r²SCAN predicts that a carbon antisite on the silicon site neighboring an oxygen dopant on a carbon site in 4H-SiC in #186 has a binding energy of the complex (> 0 is attractive) for (C$_\text{Si}$-O$_\text{C}$)$^{+2}$ formed from C$_\text{Si}^{0}$ + O$_\text{C}^{+2}$ of 1.55 eV, a binding energy of the complex (> 0 is attractive) for (C$_\text{Si}$-O$_\text{C}$)$^{+1}$ formed from C$_\text{Si}^{0}$ + O$_\text{C}^{+1}$ of 2.34 eV and a binding energy of the complex (> 0 is attractive) for (C$_\text{Si}$-O$_\text{C}$)$^{0}$ formed from C$_\text{Si}^{0}$ + O$_\text{C}^{0}$ of 2.16 eV. r2SCAN+rVV10 predicts that Pd(AsF$_{6}$)$_{2}$ in #2 has a volume per atom of 12 A^3/atom. r²SCAN gives MgRh$_{4}$Zn$_{2}$Si in #123 a ħω_ph at 50% of cumulative ρ(77 K) of 16 meV. r2SCAN+rVV10 predicts that IrSb$_{3}$S$_{6}$ in #11 (calculated at 300 K) has a v$_{median}$ of heat carriers along the axis of smallest κ of 1.1 km/s and a median relaxation time of heat-carrying phonons along the lowest-κ direction of 20 ps. r²SCAN predicts that the 119Sn Mössbauer parameters of Y$_{6}$FeSn$_{2}$ in #189 has an isomer shift (IS) at the Sn site relative to CaSnO$_{3}$ or SnO$_{2}$ of 1.74 mm/s, a nuclear quadrupole splitting of Sn of -0.19 mm/s and an EFG asymmetry (Sn) of 0.00. HSE06 with spin–orbit coupling predicts that Ca$_{3}$In$_{2}$P$_{4}$ in #58 has an undoped a-axis Seebeck coefficient at 900 K of 584 μV K⁻¹, a Seebeck coefficient S$_{b}$ of the undoped material at 900 K of 337 μV K⁻¹ and a thermoelectric power of the undoped crystal parallel to the c axis at 900 K of -674 μV K⁻¹. r2SCAN+rVV10 predicts that Ag2HgGeTe2S2 in C2 has an energy spacing of the two uppermost valence bands of 0.01 eV. r2SCAN+rVV10 predicts that MgCd5Cl12 in C2/m has a hole density-of-states effective mass of 19 mₑ, a valence-band effective DOS at 300 K of 2.2e+21 cm⁻³ and an energy spacing of the two uppermost valence bands of 0.00 eV. r²SCAN gives BaGdZn$_{3}$GaO$_{7}$ in #186 a valence-band effective DOS at 300 K of 1.4e+20 cm⁻³, an energy separation to the next valence band of the same spin of 0.00 eV and a depth of the opposite-spin valence-band top below the VBM of 0.15 eV. derived from a search for surface states (r2SCAN) predicts that Al$_{4}$As$_{3}$P in #121 (remark: may differ on a face or cut of like energy) has a surface-to-bulk band gap ratio (semilocal DFT) of 80 %. LDA predicts that Hf2SnS6 in P-3m1 (at 1.5 GPa) has a calculated energy gap of 0.5 eV. HSE06 predicts that Sr2PbTeSe2 in I4/mmm has a calculated direct gap E$_{g}$^dir of 1.66 eV. r2SCAN+rVV10 with HSE06 band edges predicts that Im-3m Nb(100) on Pnma Sr3GeO(010) (remark: this method failed a lab check: a barrier's change between two metals on one substrate) has a Schottky barrier height for electrons of 0.638 eV and a Schottky barrier height for holes of 0.0192 eV. r²SCAN predicts that SrCa$_{2}$SnH$_{2}$ in #63 has a r2SCAN-calculated gap in the absence of spin-orbit effects of 0.32 eV. r²SCAN predicts that Rh$_{3}$IrZn$_{4}$ in #123 has a total DOS at the Fermi energy calculated with SOC of 0.56 per eV per atom and an atomisation energy per atom including spin-orbit effects of 3.87 eV per atom. r²SCAN predicts that a-ZrO$_{2}$ covered by crystalline RuTc, with 2 O/nm² at the interface (remark: a learned potential made the glass; this method failed its lab check) has an effective work function of 4.466 eV. r2SCAN+U gives CuRuO$_{4}$ in #30 a largest on-site spin moment (sphere-integrated) of 0.84 μ_B, an average spin splitting in the highest 1 eV of occupied states of 0.092 eV, an average spin splitting in the lowest 1 eV of unoccupied states of 0.060 eV, a maximal spin polarization P of the charge current of 48 % and an energy by which the best altermagnetic configuration is favored over the best non-altermagnetic one of 13 meV per magnetic atom. r2SCAN+U gives monoclinic Li$_{2}$MnO$_{3}$ a Mn-site V$_{zz}$ of 0.53 ×10²¹ V/m², an EFG asymmetry (Mn) of 0.23, a Mn quadrupolar coupling constant C$_{Q}$ (absolute value) of 4.25 MHz and a highest ν$_{NQR}$(Mn) of 1.26 MHz. PBEsol+DMFT gives Hf$_{2}$TaV$_{3}$C$_{4}$ in #164 a largest long-lived d-shell local moment in the paramagnetic state of 0.741 μ_B, a largest instantaneous d-shell magnetic moment of 1.910 μ_B and a quasiparticle mass renormalization of 1.788. HSE06 gives the (100) surface of HfTiNiSi2 in I-4m2 (3.8 Å film) a calculated direct band gap of 0.282 eV. r²SCAN gives CuCdAlS3 in Cm a NLO coefficient d$_{powder}$ of 18.4 pm/V, a max. d$_{SHG}$ (all polarizations parallel) of 29.7 pm/V and a Miller coefficient of 0.142 pm/V. r2SCAN+rVV10 gives Tl$_{2}$AgLuCl$_{6}$ in #2 a Lu quadrupolar coupling constant C$_{Q}$ (absolute value) of 188 MHz and a highest ν$_{NQR}$(Lu) of 40.1 MHz. HISS predicts that CoGe$_{2}$ in #64 has a calculated energy gap of 0.0 eV. Measurements on CoGe2 (phase not stated) find a band gap of 0 eV (metallic, no gap). r²SCAN predicts that AlN(10$\bar{1}$0) surface (top layer AlN, then AlN, from the bulk band edges) has an E$_{vac}$ − E$_{CBM}$ of 1.3 eV. In the lab, AlN (wurtzite, P63mc) shows a surface electron affinity of 1.9 eV (298 K). r²SCAN gives CaCu$_{2}$SiSe$_{2}$Te$_{2}$ in #5 a wavenumber of the lowest-lying optical phonon at the Brillouin zone centre (negative if imaginary) of 38.92 cm⁻¹. r²SCAN predicts that the 193Ir Mössbauer parameters of TiIrPtGa in #119 has an Ir isomer shift relative to Ir metal of -0.07 mm/s. r²SCAN gives Sc$_{2}$RhPtGa$_{4}$ in #38 a rigidity modulus of 47.5 GPa, a Young's modulus E of 127 GPa, a Poisson's ratio (μ) of 0.33, a ρ$_{calc}$ of 8.29 g/cc, a hydrostatic bulk modulus of 125 GPa and a universal elastic anisotropy (A$_{U}$) of 1.1. PBEsol gives rock-salt NaCl in Fm-3m (+0.75% biaxial strain in the (110) plane) a volume per atom of 22 A^3/atom. As measured, unstrained NaCl (Fm-3m) has a volume of 21.99 Å³/atom (293 K, diffraction). r²SCAN predicts that BaSi(PO$_{4}$)$_{2}$ in #12 has a u$_{rms}$(Ba) along a at 298 K of 0.093 Å, an rms displacement of Ba along the b axis at 298 K of 0.094 Å, a Ba c-axis RMS displacement at 298 K of 0.075 Å, a u$_{rms}$(Si) along a at 298 K of 0.062 Å, an rms displacement of Si along the b axis at 298 K of 0.058 Å and a Si c-axis RMS displacement at 298 K of 0.068 Å. r²SCAN predicts that Ti$_{3}$GeO in #63 has a formation enthalpy of -1.5 eV per atom. r2SCAN+rVV10 predicts that Na$_{3}$SbTeSe$_{3}$ in #160 has a calculated energy gap of 1.0 eV. r2SCAN+rVV10 gives CuAl$_{5}$Te$_{8}$ in #216 a formation enthalpy of -0.4 eV per atom.